First-principles data

r2SCAN run on TiGa2Al (I-4m2) finished: volume = 15 Å³/atom
MS2 run on tetragonal Hf₃NbO₈ (P-4m2), -2.25% biaxial strain in the (001) plane finished: volume = 10 Å³/atom
r2SCAN run on hexagonal Mg₁₅Ag (P-6m2) finished: volume = 22 Å³/atom
r2SCAN run on tetragonal nickel trialuminide (NiAl₃) (P4₂/n) finished: volume = 14 Å³/atom
PET-OMAD-S (machine-learned potential) run on monoclinic KInSb (C2/m) finished: volume = 35 Å³/atom
r2SCAN run on orthorhombic Tl₂H₂I₃Br (Fmm2), +1% biaxial strain in the (001) plane finished: volume = 33 Å³/atom
PBEsol run on rhombohedral Ca₄N₂ClI (R-3m), -1.2% biaxial strain in the (11-20) plane finished: volume = 20 Å³/atom
r2SCAN+U+rVV10 run on monoclinic Bi₂FePdO₆ (Pc) finished: volume = 14 Å³/atom
SOGGA11 run on Sr2Cu6Sn (C2/m) finished: volume = 20 Å³/atom
r2SCAN run on orthorhombic Zr₃ZnS (Cmcm) finished: volume = 20 Å³/atom
PET-OMat-S (machine-learned potential) run on orthorhombic SrGa₂Te₄ (Cccm) finished: volume = 34 Å³/atom; vs lab value: volume 32.54 Å³/atom (diffraction)
r2SCAN run on ZrRh4Ga3 (R-3m) finished: volume = 15 Å³/atom